Simulation summary

| compound | symmetry | case | expt. | functional | result |
|---|---|---|---|---|---|
| ordered Ge0.25Si0.75 | P-4m2 | +3.6% biaxial strain parallel to (110), zero out-of-plane strain | - | PBE0 | calculated direct band gap 2.140 eV |
| Se3S5 | I4/mmm | - | - | PET-OMat-S (machine-learned potential) | E_form 0.44 eV per atom |
| RhBa2H4 | I4/mmm | - | - | r²SCAN+rVV10 | intraband plasma frequency maximised over crystal directions 3.15 eV; plasma frequency anisotropy (ω_p,max − ω_p,min) 1.97 eV |
| Ti3HfBa4O12 | R-3m | - | - | r²SCANh | calculated minimum direct energy gap 3.47 eV; calculated energy gap including spin-orbit interaction 3.47 eV; calculated density 6.33 g/cc; energy relative to competing phases 23 meV per atom |
| Cs2As3 | R-3c | - | - | r²SCAN+rVV10 | net magnetization 0.00 Bohr magnetons per atom |
| Ba2AsI | R-3m | - | - | r²SCAN+rVV10 | calculated density 4.80 g/cc; energy of cohesion 4.00 eV per atom |
| Al2InP2As | I-4m2 | - | - | GFN1-xTB (tight binding) | lowest zone-center optical phonon frequency (negative if imaginary) 58.82 cm^-1 |
| w-BN | P63mc | P = 9 GPa | BN (hexagonal (h-BN), P63/mmc): smallest direct gap 6.4 eV (film, 300 K, photocurrent spectroscopy) | DFT (PBEsol) | calculated direct band gap 8.307 eV |
| Zn4HgCl6 | P-4m2 | wavelength: 633, thickness: 10 | - | DFT (r2SCAN) | CIE a* -7; CIELAB b* 31; CIE 1976 a,b chroma 32; α_sol (flat surface) 52 %; luminous transmittance in daylight (10 nm film) 93 %; hyperbolic bandwidth 1.10 eV |
| ZnBa2As2 | Ibam | - | - | DFT (r2SCAN) | calculated density 5.29 g/cc; energy relative to competing phases -64 meV per atom; energy of cohesion 3.42 eV per atom |
| ordered NiS0.5Se0.5 | P-6m2 | - | - | DFT (PBEsol) | E_form -0.32 eV per atom |
| MgSiNi3 | Pm-3m | - | - | DFT (PBEsol) | E_form 0.06 eV per atom |